DFT (r2SCAN) predicts that BrI$_2$InPb (Cm) has an atomic volume of 41.9 Å³ per atom.

r2SCAN+rVV10 shifted to the HSE06 gap gives CsCuLa$_2$S$_3$Se (Cmcm) a refractive index for 589 nm light polarised parallel to the a-axis of 2.55, a n$_b$(589 nm) of 2.44 and a refractive index for 589 nm light polarised parallel to the c-axis of 2.68.

r2SCAN+SOC gives CoFeZr (Imma) a cobalt orbital moment m$_{orb}$ for S ∥ c of 0.084 Bohr magnetons, a Fe orbital magnetic moment (spin quantization axis along b) of 0.049 Bohr magnetons and a Co orbital magnetic moment (spin quantization axis along b) of 0.073 Bohr magnetons.

DFT (r2SCAN) gives BaAsF5 (Pbcm) a ΔE$_{hull}$ of 0.0 meV per atom, a cohesive energy of 4.42 eV per atom and a mass density of 4.30 g/cm³.

DFT (r2SCAN) gives Ba4Au (Pm-3m) a Ba 5d partial density of states at the Fermi level per eV per Ba atom of 0.59 and an Au 5d partial density of states at the Fermi level per eV per Au atom of 0.023.

DFT (r2SCAN) predicts that O$_7$Sn$_2$Zn$_3$ (Cmc2$_1$) has a mean Bader atomic volume of zinc of 9.7 Å³, a mean Bader atomic volume of tin of 9.8 Å³ and a mean Bader atomic volume of oxygen of 12.0 Å³.

DFT (r2SCAN) gives AsCrFe (P$\bar{6}$2m) a plasma frequency of 1.96 eV, a square root of the mean-square Fermi velocity of 1.73 ×10⁵ m/s, a product of electrical resistivity ρ and carrier mean free path λ of 28.1 ×10⁻¹⁶ Ω m², a smallest intraband plasma frequency of 1.93 eV, a max. plasma freq. of 2.02 eV and a ρ$_{0λ}$ along the best axis of 24.6 ×10⁻¹⁶ Ω m². In experiments on AsCrFe (P-62m), the plasma energy is 1.46 eV (in the basal plane, 6 K, reflectance).

DFT (r2SCAN) predicts that MgTiF6 (R-3) has an average self-force constant of Mg of 182 N/m, an average self-force constant of Ti of 520 N/m and an average self-force constant of F of 142 N/m.